DFT results

Task: estimate the r²SCAN+U shifted to the HSE06 gap result for AmUSr$_{2}$O$_{6}$ (No. 14).
Answer: refractive index at long wavelengths 1.99, electronic permittivity 3.95, refractive index at 589 nm 2.04, birefringence at long wavelengths 0.025, birefringence at 589 nm 0.026 and Abbe number 20

Task: estimate the SOGGA11-X result for cubic ZnTe.
Answer: theoretical band gap 4.0 eV
Measurements on ZnTe (F-43m) find a band gap of 2.26 eV (bulk).

Task: estimate the DFT (r2SCAN) result for RhRu$_{2}$HfB (No. 123).
Answer: electrons per atom (filled shells, Hf 5d) 2.7, band centre from the Fermi level (filled shells, Hf 5d) -2.79 eV, electrons per atom (filled shells, Ru 4d) 7.3, band centre from the Fermi level (filled shells, Ru 4d) -2.71 eV, electrons per atom (filled shells, Rh 4d) 8.2 and band centre from the Fermi level (filled shells, Rh 4d) -3.37 eV

Task: estimate the r²SCAN+D3(BJ) result for Sc$_{2}$CF$_{2}$ (No. 166).
Answer: volume 13 Å³ per atom

Q: What does DFT (r2SCAN) give for Al$_{7}$Ta$_{6}$ (No. 166)?
A: The volume is 16 Å³ per atom.

Task: estimate the r²SCAN+rVV10 result for C$_{18}$H$_{18}$O$_{2}$S$_{2}$ (No. 14).
Answer: electrons per atom (filled shells, S 3p) 4.0 and band centre from the valence band top (filled shells, S 3p) -2.17 eV

Task: estimate the DFT (r2SCAN) result for ZrTiN2 (P4/mmm).
Answer: mean on site force constant (Zr) 283 N/m, mean on site force constant (Ti) 118 N/m and mean on site force constant (N) 204 N/m

Q: What does DFT (r2SCAN) give for PdRbF$_{3}$ (No. 221)?
A: The shear modulus is 30.3 GPa, the Young's modulus is 80.2 GPa, the Poisson ratio is 0.32, the density is 5.20 g/cm³, the hydrostatic bulk modulus is 75.1 GPa and the universal anisotropy index is 1.7.
When it is measured, the density is 5.16 g/cm³ (cubic perovskite, single crystal, pycnometry).

Task: estimate the DFT (r2SCAN) result for Zn$_{2}$CaP$_{2}$ (No. 164).
Answer: percent change of axes for 1 percent of volume (a) 0.30 and percent change of axes for 1 percent of volume (c) 0.39

Task: estimate the r²SCAN+rVV10 result for PaPmSe$_{4}$ (No. 12).
Answer: hole density of states mass 0.69 m_e, effective density of valence states at 300 K 1.4e+19 per cm³ and distance to the next valence band 0.66 eV

Task: estimate the the RPA on the volume (on PBEsol's orbitals) result for UNa$_{2}$O$_{4}$ (No. 56).
Answer: volume by the RPA 15.06 Å³ per atom
When it is measured, the volume is 14.49 Å³/atom (diffraction).

Q: What does DFT (r2SCAN) give for substitutional S on the P site in Cd$_{3}$PCl$_{3}$ (No. 6) (on 1 of 4 sublattice sites)?
A: The lattice constant a is 6.984 Å, the lattice constant b is 4.349 Å, the lattice constant c is 7.149 Å, the mean distance from the doped site to its 4 nearest neighbours is 2.538 Å and the change in volume per atom is 2.489 %.

Task: estimate the DFT (r2SCAN) result for MoCr2Si6 (C222).
Answer: mean electron mass 0.82 electron masses

Task: estimate the DFT (r2SCAN) result for ScYN$_{2}$ (No. 166).
Answer: strongest infrared line 236 cm-1, strongest infrared line's intensity 5928 km/mol, total infrared intensity 9204 km/mol and highest polar longitudinal frequency 598 cm-1

Q: What does DFT (r2SCAN) give for Gd$_{3}$CaSe$_{4}$ (No. 65) (remark: not the ground state)?
A: The density of states within about 0.2 eV of the Fermi level is 0.548 states/eV per atom, the spin polarisation near the Fermi level is -16.32 %, the shear modulus (Hill average) is 39.13 GPa, the Young's modulus (Hill average) is 99.35 GPa, the largest spin moment on one atom is 7.088 μB and the Poisson's ratio (Hill average) is 0.270.

Task: estimate the r²SCAN + spin-orbit coupling result for holes in Mg2SnGeP4 (I-4).
Answer: highest power factor over relaxation time (with a coefficient of at least 100 microvolt per K, 300 K) 16 ×10¹⁰ W/(m K² s)